DFT results

Formula, Symmetry, System, Theory, Remark, Result, lab value
NbMo2RuN4, #156, "neutral Va_Nb, 32-atom host supercell, chemical potentials taken from the elemental phases", PBEsol, -, ΔE_f 2.76 eV, -
Sc2CoPd, #225, -, r²SCAN, -, "abs. cross section per particle volume (small sphere in water, 400–700 nm) 22 μm²/μm³; abs. cross section per particle volume (small sphere in water, 700–1350 nm) 5.8 μm²/μm³", -
stibnite Sb2S3, -, +1.5% shear deformation between [001] and [010], HSE06+D3, -, theoretical minimum vertical band gap 2.003 eV; E_strained − E_unstrained 0.513 meV per atom; shear component of the stress tensor 0.456 GPa, "unstrained Sb2S3 (Pnma): smallest direct gap 1.72 eV (single crystal, optical absorption)"
Nb2Co2Al, #71, -, vdW-DF3-opt1, -, theoretical band-gap energy 0.00 eV, -
YBrCl2, C2/m, -, r²SCAN+rVV10, -, EFG tensor eigenvalue V_zz for Cl -3.89 ×10²¹ V/m²; EFG asymmetry parameter η at the Cl site 0.51; magnitude of the Cl quadrupole coupling constant 7.68 MHz; highest zero-field quadrupole resonance frequency of the Cl nuclei 4.00 MHz, -
Sr3CaCu4O8, #47, -, r²SCAN, "has imaginary modes; may be too low, without LO-TO splitting", phonon cutoff frequency 612 1/cm, -
Ag2AuPS4, #42, electron transport, r²SCAN with spin–orbit coupling, -, thermoelectric power at 600 K and a carrier density of 1e+18 cm⁻³ -453 μV/K; thermoelectric power at 600 K and a carrier density of 1e+19 cm⁻³ -263 μV/K; thermoelectric power at 600 K and a carrier density of 1e+20 cm⁻³ -136 μV/K; thermoelectric power at 600 K and a carrier density of 1e+21 cm⁻³ -72 μV/K, -
Ca2Pd6B, Fm-3m, -, r²SCAN, -, theoretical band-gap energy 0.00 eV, -
MnV2Te4, #12, -, r²SCAN with spin–orbit coupling, -, V orbital moment for magnetization along the b axis -0.018 μ_B, -
PbSnTe2, #160, -, r²SCAN+rVV10 with HSE06 band edges, -, Fermi-level limit for hole doping measured upward from the top of the valence band -0.76 eV; n-type pinning energy below the conduction band minimum 0.22 eV, -
"cubic AlP(110) covered by orthorhombic BaCO3(001), lattice match 2", -, -, r²SCAN+rVV10, -, ideal work of separation (W_sep) 0.664 J m-2; shortest distance across the interface 1.85 angstrom; interface dipole Δ -3.01 eV, -
corundum (Al2O3), -, -, HSE06, -, theoretical band-gap energy 8.10 eV, "band gap 8.8 eV (α, direct)"
Sb2OS2, #2, -, HSE06, -, theoretical E_g (1L) 2.77 eV, -
V2Mn5Co2Al3, I-4m2, -, r²SCAN, -, shear modulus G 89 GPa; Young modulus 198 GPa, -
tetragonal InGaAs2(112) [zincblende (110)] covered by rhombohedral B6P(10-11), -, -, r²SCAN+rVV10, -, ideal work of separation (W_sep) 2.19 J m-2; shortest distance across the interface 2.11 angstrom; interface dipole Δ 1.04 eV, -
Pnnm CuSe2(101) on F-43m AlAs(100), -, -, r²SCAN+rVV10, -, shortest distance across the interface 2.35 angstrom; interface dipole Δ -0.52 eV, -
Ag3PoF7, #8, -, r²SCAN, -, average Bader volume of Ag 19.1 Å3; average Bader volume of Po 14.5 Å3; average Bader volume of F 13.9 Å3, -
Pb2SnSe2Te, #164, "(10-10)-plane biaxial strain: +4.5%, cell clamped out of plane", PBEsol, -, lowest optical phonon frequency at Γ (imaginary shown as negative) -59.50 1/cm, -
Ca4PdIn, C2/c, -, r²SCAN, -, interband imaginary permittivity ε″ at 0.5 eV 62; interband imaginary permittivity ε″ at 0.75 eV 52; interband imaginary permittivity ε″ at 1 eV 37; interband imaginary permittivity ε″ at 1.25 eV 24; interband imaginary permittivity ε″ at 1.5 eV 18; interband imaginary permittivity ε″ at 2 eV 9.5, -
orthorhombic CaTiO3, Pnma, -, HSE06, -, theoretical smallest direct gap 3.92 eV; theoretical band gap including spin-orbit coupling 3.90 eV, "smallest direct gap 3.5 eV (orthorhombic perovskite, Gamma-Gamma, approximate), band gap 3.2 eV (powder, 295 K, UV-vis absorption)"
PtNiCuRu, #47, -, vdW-DF3-opt1, -, DOS near E_F (about ±0.4 eV) 1.499 states/eV per atom, -
MgCdC2N4, #166, -, PET-OMat-S (machine-learned potential), -, E_f -0.34 eV per atom, -
ZrTi2Te6, #162, -, rev-vdW-DF2, -, DOS near E_F (about ±0.2 eV) 0.468 states/eV per atom, -
BaGa2As2, #14, "Te_As, Wyckoff 4e, x = 0.24, y = 0.68, z = 0.05", DD-RSH-CAM, further charges may be stable, (1+/1-) charge transition level above the VBM 1.62 eV; (1+/1-) charge transition level below the CBM 0.09 eV, -
C4H14CdCl4N2, P21/c, -, r²SCAN+rVV10, -, m*_e (∥ layers) 0.62 m_e; electron effective mass for density of states calculations 0.92 m_e; CB effective density of states at 300 K 2.2e+19 per cm³; energy distance from the lowest conduction band to the next 1.92 eV; m_h 3.8 m_e; in-plane m_h* 2.9 m_e, -
La3AlS6, #36, -, r²SCAN+rVV10, -, EFG tensor eigenvalue V_zz for Al -0.67 ×10²¹ V/m²; EFG asymmetry parameter η at the Al site 0.84; magnitude of the Al quadrupole coupling constant 2.38 MHz; highest zero-field quadrupole resonance frequency of the Al nuclei 0.648 MHz, -
Cu, Fm-3m, "Cr migration by the vacancy mechanism, fcc, on Cu's site, paired with a vacancy of Cu", r²SCAN, -, 3D migration energy barrier E_m 0.74 eV; highest TS energy among impurity hops 0.63 eV; diffusion activation energy 1.88 eV; formation energy of a vacancy 1.18 eV; solute–vacancy binding energy E_b (E_b > 0 for attraction) 0.03 eV, "Cu (Fm-3m): activation energy of diffusion 53.5 kcal/mol, or 2.32 eV (for Cr, bulk (lattice) diffusion, tracer)"
Pt2Pd3, #139, biaxially strained by +0.5% in the (110) plane, EAM (force field), -, lowest optical phonon frequency at Γ (imaginary shown as negative) 62.84 1/cm, -
HfZr2NiIr2Al3, #38, -, r²SCAN, -, wavelength at the reflectance minimum 600 nm; reflectance R(λ_dip) 52 %, -
Tl3TeO3F3, #160, -, r²SCAN, -, electron band mass 0.83 m_e, -
HfO2(010) [Pbca] covered by X1-La2SiO5(100), -, -, r²SCAN+rVV10, -, ideal work of separation (W_sep) 1.89 J m-2; shortest distance across the interface 2.07 angstrom; interface dipole Δ -2.62 eV, -
LiIrSn4, #140, -, r²SCAN, -, CIELAB lightness L* 81; a* (CIELAB colour) 1; CIELAB b* 0.00; CIELAB chroma C* 1, -